Q: What does PET-OMAD-S (machine-learned potential) give for rocksalt SrO?
A: The Hill shear modulus is 55.85 GPa, the Young's modulus (Voigt–Reuss–Hill average) is 138.4 GPa, the C11 is 173.5 GPa, the C12 is 45.70 GPa, the C44 is 51.05 GPa and the isotropic Poisson ratio (VRH) is 0.239.
When SrO (Fm-3m) is measured, the shear modulus is 58.7 GPa, the Young's modulus is 142.3 GPa (300 K, Hill average of single-crystal elastic constants), the C11 is 160.1 GPa (rock salt, single crystal), the C12 is 46 GPa (298 K), the C44 is 56 GPa (NaCl type, single crystal, 298 K, adiabatic) and the Poisson's ratio is 0.21 (cubic, polycrystal, 293 K).

Q: What does DFT (HSE06) give for O3-NaCrO2 [R-3m]?
A: The bandgap of the HSE06 calculation used as input to G0W0 is 4.91 eV.

Q: What does PBE+U give for Ni3O4 [Cmmm]?
A: The formation enthalpy is -0.96 eV per atom.

Q: What does r2SCAN give for SnIrThLi [F-43m]?
A: The formation enthalpy is -0.72 eV per atom.

Q: What does r²SCAN+rVV10 give for ThTe2 [Pnma]?
A: The energy above the convex hull of competing phases is -44 meV atom⁻¹.

Task: estimate the r²SCAN+D4 result for PBr4 [Cm].
Answer: ρ_calc 3.34 g cm⁻³

Task: estimate the r2SCAN result for Sr2CuO4 [I4/mmm].
Answer: magnetization M 0.00 Bohr magnetons per atom

Q: What does r²SCAN give for c-BN:Be ([Be] = 10^19.3 cm⁻³, growth temperature 1700 °C, anion share 1)?
A: The base-10 logarithm of the hole concentration per cm³ is 18.70, the log₁₀(solubility/cm⁻³) is 19.79 and the supersaturation in energy terms is -0.395 eV.

Task: estimate the SevenNet-l3i5 (machine-learned potential) result for SnPdAuIn [P3m1] (remark: without LO-TO splitting).
Answer: highest Γ-point phonon frequency 157 1/cm

Task: estimate the LDA result for Ta2CSi [Pmm2].
Answer: density of electronic states g(E) within roughly 0.2 eV on either side of the Fermi level 0.555 states/eV per atom and average Fermi velocity 3.315 10⁵ m/s

Task: estimate the r2SCAN result for Co2Fe5Mn2Th3 [C2/m].
Answer: ρ_calc 9.96 g cm⁻³, energy above the convex hull of competing phases 93 meV atom⁻¹, cohesive energy per atom 4.76 eV per atom and DOS at the Fermi level 0.79 per eV per atom

Task: estimate the HSEsol result for BaLiSb [I41md].
Answer: theoretical bandgap 1.42 eV

Q: What does r²SCAN, for one domain at 0 K give for SrMgH4 [Cmc21]?
A: The absolute value of the piezoelectric charge constant d_33 along the c axis is 19.3 pC/N.

Task: estimate the PBEsol result for tetragonal rutile SnO2 ((001) biaxial strain, ε = -0.5%).
Answer: bulk elastic modulus 199 GPa
When unstrained SnO2 (rutile, P42/mnm) is measured, the bulk modulus is 212.31 GPa (298 K, adiabatic, Hill average from single-crystal constants, ultrasonic pulse).

Task: estimate the PBE+D3(BJ) result for a nanosheet of NiBr2 [R-3m] (2-layer).
Answer: energy of cleavage 0.26 J m-2

Q: What does r²SCAN+U give for Ba2CoSbO6 [P4/mbm]?
A: The formation enthalpy is -2.26 eV per atom.

Task: estimate the PBEsol result for a (0001)-oriented surface of β-Si3N4 [P63/m] (4.4 Å thin film).
Answer: surface EA 4.60 eV
Experiment gives Si3N4 (amorphous) a surface electron affinity of 2.1 eV.

Task: estimate the r2SCAN result for ThSe [Fm-3m].
Answer: average volume per atom 26.2 Å³/atom
In experiments on it, the volume is 25.19 Å³/atom (diffraction).

Q: What does a calculation of effective masses (r²SCAN on HSE06's structure, without spin-orbit coupling) give for TlAsO3 [P-31m]?
A: The r²SCAN mean hole effective mass m_h* is 1.25 mₑ, the DOS effective mass of electrons m_de is 0.41 mₑ, the smallest principal value of the conduction-band effective mass tensor is 0.37 mₑ, the largest principal value of the conduction-band effective mass tensor is 0.45 mₑ, the splitting between the lowest and next conduction bands at the conduction band minimum is 2.24 eV and the m*_DOS,h is 1.97 mₑ.

Task: estimate the HSE06 result for KC2N3 [R3].
Answer: theoretical minimum vertical gap between the valence and conduction bands 3.60 eV

Q: What does r2SCAN give for Li2ThC3N6 [P6322]?
A: The average volume per atom is 12.9 Å³/atom.

Q: What does r²SCAN+rVV10 give for PbIBr [Pnma]?
A: The ρ_calc is 6.81 g cm⁻³, the energy above the convex hull of competing phases is -2 meV atom⁻¹ and the cohesive energy per atom is 2.91 eV per atom.

Q: What does HSEsol give for Ga2BeS4 [I-4]?
A: The theoretical bandgap is 3.75 eV.

Task: estimate the MACE-MPA-0+D3(BJ) (machine-learned potential) result for ordered Ga0.25Al0.75N [Cm] ((001) biaxial strain, ε = -1.5%).
Answer: energy difference ΔE with respect to the unstrained lattice 5.266 meV atom⁻¹ and mean in-plane stress σ_∥ (positive = tensile) -5.351 GPa

Task: estimate the PBEsol result for Al3PAs2 [P3m1] ((10-10) biaxial strain, ε = -2%).
Answer: conduction-band effective mass 0.32 mₑ

Q: What does r2SCAN give for Lu2O3 [Pbcn]?
A: The ρ_calc is 10.05 g cm⁻³, the energy above the convex hull of competing phases is 63 meV atom⁻¹ and the cohesive energy per atom is 7.23 eV per atom.
Experiment gives Lu2O3 (cubic, Ia-3) a density of 9.41 g/cm³ (298 K).

Task: estimate the r2SCAN result for antifluorite Na2Se.
Answer: average volume per atom 26.0 Å³/atom
In experiments on Na2Se (Fm-3m), the volume is 26.31 Å³/atom (diffraction).

Task: estimate the WC result for Au3Mo [Fm-3m] (remark: not the ground state).
Answer: max. atomic spin moment m_s 0.530 μB

Task: estimate the r2SCAN result for Zn3Cd12Hg2La2 [C2/m].
Answer: theoretical bandgap 0.00 eV

Task: estimate the r²SCAN+D4 result for S2I [Pban].
Answer: theoretical bandgap 1.83 eV

Q: What does GW (G0W0 from PBEsol) give for zincblende ZnS (uniaxial strain ε = -1.6% along [111])?
A: The theoretical bandgap is 3.33 eV.
In the lab, unstrained ZnS (cubic, F-43m) shows a band gap of 3.8 eV (single crystal).

Task: estimate the r2SCAN result for PaBO4 [I41/amd].
Answer: average volume per atom 10.9 Å³/atom